Simulation summary

Task: estimate the r2SCAN meta-GGA result for cubic YSn3.
Answer: cell volume per atom 25.9 A^3/atom

Q: What does PET-MAD-S 1.6 (machine-learned potential) give for Cu3Au-type ScPt3?
A: The softest optical mode frequency at q = 0 (negative if unstable) is 116.4 cm^-1.

Q: What does a calculation of effective masses (r²SCAN on HSE06's structure, without spin-orbit coupling) give for Li8HfO6 (R-3, No. 148)?
A: The minimum eigenvalue of the hole effective-mass tensor is 1.70 m_0, the highest hole effective mass in any crystal direction is 3.90 m_0, the energy separation to the next band at the valence band maximum is 0.05 eV, the closest approach in energy of the next band to the lowest conduction band in the vicinity of the CBM is 0.14 eV and the smallest separation ΔE_min to the next band for near-edge hole states is 0.00 eV.

Experimentally, Pb (Fm-3m) has a volume of 30.32 Å³/atom (diffraction).
Task: estimate the TPSS result for face-centered cubic Pb.
Answer: cell volume per atom 30.8 A^3/atom

Q: What does r2SCAN meta-GGA give for CsAu2 (P6/mmm, No. 191) (remark: doubtful)?
A: The Fermi velocity averaged over the Fermi surface is 9.848 10⁵ m/s.

When RuP4 (P-1) is measured, the volume is 15.44 Å³/atom (diffraction).
Q: What does r²SCAN+rVV10 give for RuP4 (C2/c, No. 15)?
A: The cell volume per atom is 15.5 A^3/atom.

Q: What does r²SCAN+rVV10 give for LaMn2Ge2 (I4/mmm)?
A: The E_form is -0.66 eV atom⁻¹.

Q: What does r²SCAN+rVV10 give for CuScSiSe4 (I-4, No. 82)?
A: The modulus of rigidity (G) is 13 GPa and the Young's modulus (Y) is 36 GPa.

Q: What does DFT (PBEsol) give for PbHgO2 (R-3m) (on the lattice of BaHgO2)?
A: The softest optical mode frequency at q = 0 (negative if unstable) is -49.97 cm^-1.

Task: estimate the HSE06 hybrid DFT result for LuHf2TaO8 (P1, No. 1).
Answer: calculated direct gap Eg^dir 5.12 eV

Task: estimate the r2SCAN meta-GGA result for LiBeH3 (Pnma, No. 62).
Answer: mass density 1.02 g cm⁻³, E_hull (compound itself excluded from the hull) 115 meV atom⁻¹ and energy of cohesion 2.64 eV atom⁻¹

Task: estimate the DFT (PBE) result for cubic BaF2 (Fm-3m) (at 5 GPa).
Answer: me* 0.48 m_0

Q: What does r2SCAN meta-GGA give for KNb5O13 (Pbcm)?
A: The mass density is 4.58 g cm⁻³, the E_hull (compound itself excluded from the hull) is -11 meV atom⁻¹ and the energy of cohesion is 6.56 eV atom⁻¹.

Q: What does r2SCAN meta-GGA give for NaCoSe2 (P-3m1, No. 164)?
A: The mass density is 5.30 g cm⁻³, the E_hull (compound itself excluded from the hull) is -8 meV atom⁻¹ and the energy of cohesion is 3.42 eV atom⁻¹.

Task: estimate the r²SCANh result for CsAs3O4Cl2 (P1, No. 1).
Answer: cell volume per atom 23.3 A^3/atom

Task: estimate the r²SCAN+rVV10 result for KNbS2 (P63/mmc).
Answer: mass density 4.09 g cm⁻³, E_hull (compound itself excluded from the hull) 5 meV atom⁻¹ and energy of cohesion 4.88 eV atom⁻¹

Task: estimate the r²SCAN+rVV10 result for Li5Al6F4 (P-3m1).
Answer: cell volume per atom 11.7 A^3/atom

Task: estimate the r2SCAN meta-GGA result for RbRu2P2 (I4/mmm, No. 139).
Answer: lowest principal value of ρe-ph at 300 K from the r2SCAN functional 16.37 μΩ cm, ρ_max/ρ_min over crystal directions in r2SCAN 6.19, ρph(77 K) from Ziman's formula with r2SCAN 2.36 μΩ cm, r2SCAN phonon-limited TCR at 300 K 0.406 % per K, electron momentum relaxation time at 300 K (Drude model) 20.0 fs and r2SCAN plasma frequency 3.28 eV

Task: estimate the r2SCAN meta-GGA result for MnZnCo4O8 (F-43m, No. 216).
Answer: maximum spin magnetic moment on a single atom 4.330 μ_B

Q: What does PBE0@PBE give for CsYTe2 (R-3m)?
A: The calculated min. direct gap is 3.445 eV.

Task: estimate the r2SCAN meta-GGA result for Ni6Ge2Si (P-62m).
Answer: modulus of rigidity (G) 54 GPa and Young's modulus (Y) 147 GPa

Task: estimate the r2SCAN meta-GGA result for PbCaZr2O6 (P4/mmm, No. 123).
Answer: cell volume per atom 14.1 A^3/atom

Q: What does HSE06+D3 give for SrCaS4 (I422)?
A: The calculated direct gap Eg^dir is 2.97 eV, the mass density is 3.31 g cm⁻³ and the E_hull (compound itself excluded from the hull) is 26 meV atom⁻¹.

In the lab, UAsS (PbFCl type, P4/nmm) shows a density of 9.326 g/cm³ (X-ray diffraction).
Q: What does r²SCAN+rVV10 give for UAsS (I4/mmm)?
A: The mass density is 9.04 g cm⁻³, the E_hull (compound itself excluded from the hull) is 22 meV atom⁻¹, the energy of cohesion is 5.50 eV atom⁻¹ and the total DOS at the Fermi energy is 0.84 per eV per atom.